Calculated properties

| Formula | Symmetry | Case | lab value | Theory | Cell volume per atom [Å3/atom] |
|---|---|---|---|---|---|
| CaRuSi | P4/nmm | - | - | PBE | 20.3 |
| ZrP (zirconium monophosphide) | R3m | - | ZrP (Fm-3m): volume 18.30 Å³/atom (diffraction) | r2SCAN | 18.7 |
| Ti5CuSb2 | I4/mcm | - | - | r2SCAN | 17.3 |
| Mg3OsH6 | Amm2 | - | - | r2SCAN | 10.4 |
| RbSmTe2 | R-3m | - | - | PBE | 39.3 |
| Mg6CoGe2H7 | P-3m1 | - | - | r2SCAN | 12.3 |
| α-alane (AlH3) | - | at p = 15 GPa | AlH3 (Pnnm) at ambient pressure: volume 9.52 Å³/atom (293 K, diffraction) | revPBE+D3(BJ) | 6.2 |
| MnIrF6 | P-1 | - | - | r2SCAN+U | 13.2 |
| TiNbRu2 | Fm-3m | - | - | r2SCAN | 15.1 |
| BaV3Te3 | P21/m | - | - | r2SCAN | 26.1 |
| BaSnP2S6 | P21 | - | - | r2SCAN+rVV10 | 24.5 |
| TaW5B2H | Amm2 | - | - | r2SCAN | 12.2 |
| RhSiP3 | P21 | - | - | r2SCAN | 16.0 |
| AlB2N2P | I-4m2 | biaxially strained by +2.4% in the (001) plane | - | PBE | 9.8 |
| CaC2O5 | Cc | - | - | r2SCAN | 11.1 |
| RbCu3S2 | C2/m | - | - | HSE06 | 19.2 |
| CsMnBrCl3 | R3 | - | - | r2SCAN+U+rVV10 | 30.5 |
| ZrTaN2 | P63/mmc | - | - | r2SCAN | 11.2 |
| cubic gallium antimonide | - | +1.5% axial strain in the [111] direction | - | PET-MAD-S 1.6 (machine-learned potential) | 29.2 |
| Zr4Ru5Rh2As6 | I4/mmm | - | - | PBE | 16.1 |
| CsAlTiO4 | Pna21 | - | - | r2SCAN | 18.3 |
| L12 titanium trialuminide | Pm-3m | - | - | PET-OMAD-S (machine-learned potential) | 15.4 |
| cubic barium chloride | - | - | volume 32.95 Å³/atom (diffraction) | revPBE+D3 | 34.1 |
| Mn6InGaN2 | P4/mmm | biaxially strained by -4.5% in the (001) plane | - | MACE-MPA-0 (machine-learned potential) | 11.1 |